Computed values

When AgCdAlTe3 in Cm is calculated with r2SCAN+rVV10, the bulk modulus is 47 GPa.
When YMnTe3 in P2_1/m is calculated with r2SCAN+rVV10, the mean net atomic charge of Y from Bader analysis is 1.81 e, the mean net atomic charge of Mn from Bader analysis is 0.96 e and the mean net atomic charge of Te from Bader analysis is -0.92 e.
We ran r²SCAN on Ce2Fe12P7 in P-6 and found that its magnetization is 0.014 T and its spin polarization of the density of states at the Fermi level is -47 %.
We ran r²SCAN on TiV4Mo5 in P4/mmm and found that its real relative permittivity (n² − k²) at 633 nm is -1.2 and its dielectric loss factor ε″ at 633 nm wavelength is 28.
We ran an estimate of Ce³⁺'s light (PBEsol ΔSCF and a learned potential's force constants, scaled to measurement) on Ca2BN2H in Pnma and found that its predicted energy of the 5d–4f luminescence of Ce³⁺ is 1.87 eV.
We ran r²SCAN on NaLi6SbO6 in R-3m and found that its E above hull is 0.0 meV per atom, its cohesive energy is 4.14 eV per atom, its ρ is 3.43 g cm⁻³ and its formation energy with SOC is -1.982 eV per atom.
When Ti2NiPt in Pmmn is calculated with r²SCAN, the mean net atomic charge of Ti from Bader analysis is 1.46 e, the mean net atomic charge of Ni from Bader analysis is -1.13 e and the mean net atomic charge of Pt from Bader analysis is -1.79 e.
When Nb3Pd2Cu in P4/mmm is calculated with r²SCAN, the calculated Eg is 0.00 eV.
When As2O3 in P31c is calculated with HSE, the minimum optical phonon frequency ω_min at the Γ point (imaginary modes negative) is 40.97 cm⁻¹.
When Li2TaO3 in Immm is calculated with r²SCAN, the vibrational Helmholtz free energy at 50 K is 69 meV per atom, the vibrational Helmholtz free energy at 100 K is 67 meV per atom, the vibrational Helmholtz free energy at 200 K is 60 meV per atom, the vibrational Helmholtz free energy at 298 K is 46 meV per atom, the vibrational Helmholtz free energy at 600 K is -33 meV per atom and the vibrational Helmholtz free energy at 1000 K is -193 meV per atom.
When C14H12O3 in P-1 is calculated with r2SCAN+rVV10, the energy separation between the two highest valence bands is 0.04 eV.
When Zr2MnFe in P4/mmm is calculated with r²SCAN, the ρ is 6.86 g cm⁻³.